DFT results

Within r2SCAN+rVV10, orthorhombic (NH<sub>4</sub>)<sub>2</sub>BeF<sub>4</sub> (Pnma) is found to have a mean Bader atomic volume of nitrogen of 15.0 Å^3, a mean Bader atomic volume of hydrogen of 2.4 Å^3, a mean Bader atomic volume of beryllium of 1.3 Å^3 and a mean Bader atomic volume of fluorine of 15.7 Å^3. Within r2SCAN+rVV10, BaSr2MgSi2O8 (P-3m1) is found to have a bulk modulus of 114 GPa. Within DFT (r2SCAN), rhombohedral V<sub>3</sub>C<sub>2</sub>(10-10) (R-3c) (outermost layer V<sub>3</sub>C<sub>2</sub>, subsurface V<sub>3</sub>C<sub>2</sub>) is found to have a vertical relaxation of surface vanadium (negative towards the centre of the slab) of -0.14 Å. monoclinic La<sub>2</sub>Ti<sub>3</sub>O<sub>9</sub> (C2/m) was studied in hybrid DFT (HSE06), where its calculated E<sub>gap</sub> with SO coupling equals 3.56 eV. Within hybrid DFT (HSE06), tetragonal KAlSe<sub>2</sub> (I-42d) (under 2 GPa) is found to have a ΔV/V of -7.171 %. tetragonal WCr<sub>3</sub> (P4/mmm) was studied in DFT (r2SCAN), where its formation energy per atom equals 0.14 eV atom⁻¹. Mg14CoVO16 (P4/mmm) (at 600 K) was studied in r2SCAN+U, where its phononic part of the thermal conductivity for heat flow along the crystallographic a axis equals 14 W/mK, its b-axis lattice thermal conductivity equals 14 W/mK and its κ<sub>lat</sub> (c axis) equals 15 W/mK. the SrTiO<sub>3</sub>/KNbO<sub>3</sub> heterojunction, coherently strained to (001)-oriented SrTiO<sub>3</sub> was studied in a dielectric-dependent hybrid with spin–orbit coupling, where its valence band step from KNbO<sub>3</sub> to SrTiO<sub>3</sub> equals 0.245 eV, its calculated energy gap of SrTiO<sub>3</sub> equals 3.447 eV and its calculated energy gap of KNbO<sub>3</sub> equals 2.983 eV. Electrons in Tl3V5O14 (P31m) was studied in r2SCAN with spin–orbit coupling, where its peak relaxation-time-normalized power factor at 300 K equals 18 ×10¹⁰ W/(m K² s), its peak relaxation-time-normalized power factor at 600 K equals 25 ×10¹⁰ W/(m K² s) and its peak relaxation-time-normalized power factor at 900 K equals 23 ×10¹⁰ W/(m K² s). tetragonal Ba<sub>2</sub>AgAu<sub>3</sub>Al<sub>4</sub> (P-4m2) was studied in DFT (r2SCAN), where its reflectivity (450 nm) equals 58 %, its reflectivity (550 nm) equals 62 %, its reflectivity (633 nm) equals 64 % and its reflectivity (650 nm) equals 65 %. orthorhombic Li<sub>2</sub>BaSnTe<sub>2</sub>Se<sub>2</sub> (Fmm2) was studied in DFT (r2SCAN), where its minimum optical phonon frequency ω<sub>min</sub> at the Γ point (imaginary modes negative) equals 52.28 cm^-1, its direction-averaged optical dielectric constant equals 5.890 and its zero-frequency electronic refractive index (directional average) equals 2.427. Within DFT-PBEsol, CrB-type ScSi (Cmcm) is found to have an electronic DOS in a window of about ±0.2 eV centered on the Fermi energy of 0.521 states/eV per atom and a Fermi-surface average of v<sub>F</sub> of 4.299 10⁵ m/s. Within r2SCANh, triclinic NaSi<sub>3</sub>BO<sub>8</sub> (P-1) is found to have a cell length a of 6.803 Å, a lattice constant b of 7.180 Å, a c lattice constant of 7.426 Å, a unit cell angle ∠(b, c) of 115.38 deg, an interaxial angle β of 100.66 deg and a γ of 107.05 deg. As measured, it has a = 7.839, b = 12.373, c = 6.807 Å (triclinic feldspar, B ordered in T1o, single crystal, 300 K, C-1 setting, single-crystal X-ray diffraction, on the paper's own axes). trigonal Cs<sub>3</sub>AgCd<sub>2</sub>F<sub>9</sub> (P-3m1) was studied in DFT (r2SCAN), where its mean Bader atomic volume of cesium equals 31.4 Å^3, its mean Bader atomic volume of silver equals 14.9 Å^3, its mean Bader atomic volume of cadmium equals 13.8 Å^3 and its mean Bader atomic volume of fluorine equals 14.5 Å^3. monoclinic K<sub>2</sub>HfBr<sub>2</sub>Cl<sub>4</sub> (C2/m) was studied in r2SCAN+rVV10 shifted to the HSE06 gap, where its long-wavelength refractive index equals 1.79, its optical permittivity ε<sub>opt</sub> equals 3.21, its refractive index at a wavelength of 589 nm equals 1.83, its long-wavelength birefringence equals 0.043, its birefringence at 589 nm equals 0.051 and its Abbe value equals 29. AgCuAl2Te4 (I-42m) was studied in PET-OMAD-S (machine-learned potential), where its minimum optical phonon frequency ω<sub>min</sub> at the Γ point (imaginary modes negative) equals 42.74 cm^-1.